Simulation summary

CdSe (cadmium(II) selenide) (No. 160)
functional: DFT-HSE06
high-frequency dielectric constant ε_∞: 6.00
index of refraction (n): 2.45
birefringence: 0.011
sub-bandgap reflectance: 0.177
clamped-ion polarisability: 8.48 Å³ per formula unit
measured: CdSe (P63mc): refractive index = 2.65 (at 589 nm); CdSe (wurtzite, P63mc): electronic permittivity = 5.8, size of the birefringence = 0.019 (single crystal)

MgAg2Zn (I-4m2)
functional: DFT-r2SCAN
V/N: 16.6 Å3/atom
measured: MgAg2Zn (Fm-3m): volume = 16.78 Å³/atom (diffraction)

Zn2Co2N (No. 123)
functional: MACE-MPA-0 (machine-learned potential)
remark: doubtful: the cell and its end members may not have kept one structure
ΔE_mix vs. Pm-3m Co4N and Pm-3m Zn4N: -88.32 meV atom⁻¹

HfIr6Al5 (No. 71)
functional: DFT-r2SCAN
closest Ir–Al contact distance: 2.59 angstrom
closest Hf–Ir contact distance: 2.70 angstrom

NiGaV3Se8 (No. 160)
functional: DFT-r2SCAN
band-gap shift per unit pressure: -16.5 meV/GPa
calculated change in band gap per unit volumetric strain: 0.97 eV
volume scaling exponent of the magnetic moment: 0.56
B: 58.8 GPa

Gd4SnPTe2 (No. 65), P2/m chemical order, 62% hetero-pairs
functional: DFT-PBEsol
mean density of states in a window of roughly ±0.4 eV centred on E_F: 1.677 states/eV per atom
spin polarisation near the Fermi level: -77.17 %
maximum local spin moment: 6.941 Bohr magnetons
configurational energy relative to the ordered P2/m structure containing 46% unlike pairs: 26.43 meV atom⁻¹

Y2Cu4AgGa3 (No. 115)
functional: DFT-r2SCAN
width of the hyperbolic frequency range: 0.00 eV
mean ε2 over 800–2500 nm (interband only, no Drude term): 38

AlTaO4 (aluminum orthotantalate) (No. 12), Si_Al center
functional: r2SCAN with HSE06 band edges
remark: further charges may be stable
ZPL energy for hole capture by the 0 charge state: 4.97 eV
Franck–Condon relaxation energy on hole trapping by the 0 charge state: 0.91 eV
mean phonon energy E_ph for capture of a hole by the 0 charge state: 90 meV
lower bound on the HR factor for hole capture at charge 0: 10.2
classical hole capture barrier from the configuration coordinate diagram (initial charge 0): 4.52 eV
peak photon energy emitted if hole capture by the 0 charge state is radiative: 4.06 eV

HfCo3B (No. 221)
functional: RPA@r2SCAN
enthalpy of formation: -0.31 eV/atom

W4RuIr3 (No. 42)
functional: DFT-PBEsol
enthalpy of formation: -0.23 eV/atom

SbTeAt (No. 156)
functional: DFT-HSE06
calculated bandgap: 1.00 eV

SrCuCoF6 (C2)
functional: r2SCAN+U
band-gap shift per unit pressure: -16.4 meV/GPa
calculated change in band gap per unit volumetric strain: 1.13 eV
calculated volume deformation potential of the minimum direct band gap: 1.14 eV
volume scaling exponent of the magnetic moment: 0.02
B: 68.6 GPa

chalcopyrite zinc silicon nitride, external pressure of 5 GPa
functional: DFT (LDA)
V/N: 9.7 Å3/atom

LiHfON (No. 123)
functional: r2SCAN shifted to the HSE06 gap
n(E ⊥ c) at 589 nm: 2.17
refractive index n_c at 589 nm: 2.32

Tl3Ca2PaS6 (No. 12)
functional: r2SCAN+rVV10
electric field gradient (EFG) V_zz at calcium nuclei: 0.88 ×10²¹ V/m²
EFG asymmetry (Ca): 0.40
Ca NQCC (absolute value): 0.871 MHz
Ca NQR frequency ν_NQR (highest line): 0.184 MHz
electric field gradient (EFG) V_zz at protactinium nuclei: 4.82 ×10²¹ V/m²
EFG asymmetry (Pa): 0.74

ordered In0.25Al0.75As (No. 215), C_As center
functional: DFT-HSE06
(0/−1) defect level above the top of the valence band: 0.09 eV
(0/−1) defect level below the bottom of the conduction band: 2.09 eV

CsCl-type YbMg
functional: DFT-r2SCAN
lightness (L*): 82
a* coordinate in CIELAB color space: -1
b* coordinate in CIELAB colour space: 5
colour coordinate C* (CIELAB): 5

Ag3HfF9 (No. 9)
functional: DFT-r2SCAN
m_e* along b: 11 m_0
m_e* (8° from [101]): 44 m_0

As2TeSe2 (No. 166)
functional: HSE06 + spin-orbit coupling
intrinsic a-axis conductivity normalised by the relaxation time τ at room temperature: 0.00024 ×10¹⁸ per Ω m s
intrinsic a-axis conductivity normalised by the relaxation time τ at 600 K: 0.10 ×10¹⁸ per Ω m s
intrinsic a-axis conductivity normalised by the relaxation time τ at 900 K: 0.99 ×10¹⁸ per Ω m s
intrinsic electrical conductivity in the c direction divided by the relaxation time at room temperature: 0.00015 ×10¹⁸ per Ω m s
intrinsic electrical conductivity in the c direction divided by the relaxation time at 600 K: 0.057 ×10¹⁸ per Ω m s
intrinsic electrical conductivity in the c direction divided by the relaxation time at 900 K: 0.53 ×10¹⁸ per Ω m s

Ba2LaAg5Se6 (No. 12)
functional: HSE06 + spin-orbit coupling
relaxation-time-normalized electrical conductivity of the undoped crystal at 900 K: 3.1e-05 ×10¹⁸ per Ω m s

ordered ScGa1.5Al0.5 (No. 69)
functional: DFT-r2SCAN
reflectivity for light of wavelength 450 nm: 55 %
reflectivity for light of wavelength 550 nm: 51 %
reflectivity for light of wavelength 633 nm: 55 %
reflectivity for light of wavelength 650 nm: 55 %

HfRh2 (No. 65)
functional: DFT-r2SCAN
reflectivity for light of wavelength 450 nm: 50 %
reflectivity for light of wavelength 550 nm: 51 %
reflectivity for light of wavelength 633 nm: 53 %
reflectivity for light of wavelength 650 nm: 53 %

CuUO4 (copper(II) uranate) (No. 14)
functional: DFT-r2SCAN
rms displacement of Cu along the a axis at 298 K: 0.070 angstrom
root-mean-square displacement of copper atoms along b at 298 K: 0.081 angstrom
rms thermal displacement of Cu atoms parallel to c at 298 K: 0.101 angstrom
rms displacement of U along the a axis at 298 K: 0.062 angstrom
root-mean-square displacement of uranium atoms along b at 298 K: 0.062 angstrom
rms thermal displacement of U atoms parallel to c at 298 K: 0.065 angstrom

Ga2O3, Sn migration by the vacancy mechanism, β-phase, on Ga's site, paired with a vacancy of Ga, charge -2
functional: RPA+ on r2SCAN's orbitals
remark: r2SCAN's barrier changed by -0.33 eV from the smaller supercell to the larger, so it may not be converged in the cell's size; this method missed its lab check
migration energy barrier in the [0 1 0] direction: 2.85 eV

SnMo5O8 (P21/c)
functional: r2SCAN+U
enthalpy of formation: -1.57 eV/atom

Zr2CoRu (P4/mmm)
functional: DFT-r2SCAN
Co NQCC (absolute value): 6.43 MHz
Co NQR frequency ν_NQR (highest line): 1.38 MHz
electric field gradient (EFG) V_zz at ruthenium nuclei: 0.82 ×10²¹ V/m²
EFG asymmetry (Ru): 0.00
Ru NQCC (absolute value): 9.12 MHz
Ru NQR frequency ν_NQR (highest line): 2.74 MHz

Na4PuO4 (No. 12)
functional: DFT-r2SCAN
average electron effective mass: 0.96 m_0

monoclinic zirconium(IV) oxide, Ca_Zr–Sr_Zr center
functional: DFT-HSE06
remark: the host may rearrange around Ca_Zr–Sr_Zr(-2)
total magnetic moment in charge state -2: 0 Bohr magnetons

ferberite (FeWO4) (P2/c)
functional: revTPSS
calculated direct band gap: 0.25 eV

Ti4VCo5 (No. 123)
functional: r2SCAN + spin-orbit coupling
V orbital moment for magnetization along the a axis: -0.002 Bohr magnetons

MgBeTe2 (No. 122), electron carriers
functional: r2SCAN + spin-orbit coupling
maximum power factor divided by relaxation time at room temperature: 7.0 ×10¹⁰ W/(m K² s)
maximum power factor divided by relaxation time at 600 K: 22 ×10¹⁰ W/(m K² s)
maximum power factor divided by relaxation time at 900 K: 40 ×10¹⁰ W/(m K² s)

Ti5Mo (No. 65), in the V5Mo lattice
functional: DFT-PBEsol
remark: without LO-TO splitting
highest-frequency Γ mode without LO–TO splitting: 327 1/cm